intermetallic VCd$_{3}$ [I4/mmm] was studied in PW91, where its total magnetic moment per atom equals 0.9 μB/atom.

Within r2SCAN+rVV10, GaTeCl [P6$_{3}$mc] is found to have a total magnetic moment per atom of 0.0 μB/atom.

Within r2SCAN+U, sodium vanadium oxide (NaV$_{4}$O$_{8}$) [Pm] is found to have a total magnetic moment per atom of 0.0 μB/atom.

silver cobalt chloride (AgCo$_{2}$Cl$_{6}$) [P2$_{1}$/m] was studied in r2SCAN+U, where its total magnetic moment per atom equals 0.0 μB/atom.

Within r2SCAN+rVV10, sodium tantalum telluride (NaTaTe$_{2}$) [P31m] is found to have a total magnetic moment per atom of 0.0 μB/atom.

Within DFT-HSE06, CsAsF$_{6}$ (cesium hexafluoroarsenate) [R-3] is found to have a total magnetic moment per atom of 0.0 μB/atom.

SrGe2As2 [R-3m] was studied in vdW-DF3-opt2, where its total magnetic moment per atom equals 0.0 μB/atom.

Within DFT-r2SCAN, MoBe2 [Fd-3m] is found to have a total magnetic moment per atom of 0.0 μB/atom.

PbLaO2Cl [I4mm] was studied in r2SCAN+rVV10, where its total magnetic moment per atom equals 0.0 μB/atom.

Within DFT-PBE, Cs$_{3}$NO$_{4}$ [Pmmn] is found to have a total magnetic moment per atom of 0.0 μB/atom.

sodium tin nitride (NaSnN) [P6$_{3}$mc] was studied in rev-vdW-DF2, where its total magnetic moment per atom equals 0.0 μB/atom.

Within DFT-r2SCAN, RbLiMgO2 [I-4m2] is found to have a total magnetic moment per atom of 0.0 μB/atom.

strontium manganese oxide (SrMn$_{4}$O$_{8}$) [P-1] was studied in r2SCAN+U, where its total magnetic moment per atom equals 1.1 μB/atom.

Within DFT-r2SCAN, niobium tin carbide MAX phase [P6$_{3}$/mmc] is found to have a total magnetic moment per atom of 0.0 μB/atom.

intermetallic ScAgAu [I4mm] was studied in DFT-PBEsol, where its total magnetic moment per atom equals 0.0 μB/atom.

Within DFT-PBE, magnesium tantalum boride (MgTa$_{2}$B$_{6}$) [P6/mmm] is found to have a total magnetic moment per atom of 0.0 μB/atom.

nickel technetium oxide (NiTcO$_{3}$) [R-3] was studied in PBE+U, where its total magnetic moment per atom equals 0.0 μB/atom.

Within r2SCAN+rVV10, AgCuSb$_{2}$S$_{4}$ [Pmn2$_{1}$] is found to have a total magnetic moment per atom of 0.0 μB/atom.

Within optB88-vdW, Bi$_{2}$TeCl [R-3m] is found to have a total magnetic moment per atom of 0.0 μB/atom.

Within DFT-r2SCAN, SrMnGeSi [I-4m2] is found to have a total magnetic moment per atom of 0.0 μB/atom.

Within DFT-r2SCAN, CaTl3 [I4/mmm] is found to have a total magnetic moment per atom of 0.0 μB/atom.

vanadium molybdenum silicide (VMo$_{2}$Si$_{6}$) [C222] was studied in DFT-r2SCAN, where its total magnetic moment per atom equals 0.0 μB/atom.

potassium silver oxide (K$_{3}$AgO) [Pm-3m] was studied in r2SCAN+rVV10, where its total magnetic moment per atom equals 0.0 μB/atom.

Within r2SCAN+rVV10, ordered ZnTe$_{0.5}$Se$_{0.5}$ [R3m] is found to have a total magnetic moment per atom of 0.0 μB/atom.

Within DFT-r2SCAN, CuZn3AlTe5 [C2221] is found to have a total magnetic moment per atom of 0.0 μB/atom.

ZnGeClF$_{3}$ [Pmn2$_{1}$] was studied in r2SCAN+D4, where its total magnetic moment per atom equals 0.0 μB/atom.

Within DFT-PBEsol, Cu$_{3}$GeO$_{5}$ [Pmm2] is found to have a total magnetic moment per atom of 0.0 μB/atom.

Within DFT-HSE06, layered perovskite KLaTiO$_{4}$ is found to have a total magnetic moment per atom of 0.0 μB/atom.

Within r2SCAN+U, KMgCr2F9 [P3m1] is found to have a total magnetic moment per atom of 0.0 μB/atom.

When BiUTe (P4/nmm) is measured, the saturation moment per atom is 0.7333 μB (single crystal, along c, 2 K, VSM magnetisation against field). Within DFT-r2SCAN, bismuth uranium telluride (BiUTe) [P4/nmm] (remark: the magnetic order is undecided) is found to have a total magnetic moment per atom of 1.0 μB/atom.

Within DFT-PBE, ZrSi (zirconium monosilicide) [Fm-3m] is found to have a total magnetic moment per atom of 0.0 μB/atom.

rock salt strontium sulphide [Fm-3m] was studied in DFT-PBE, where its total magnetic moment per atom equals 0.0 μB/atom.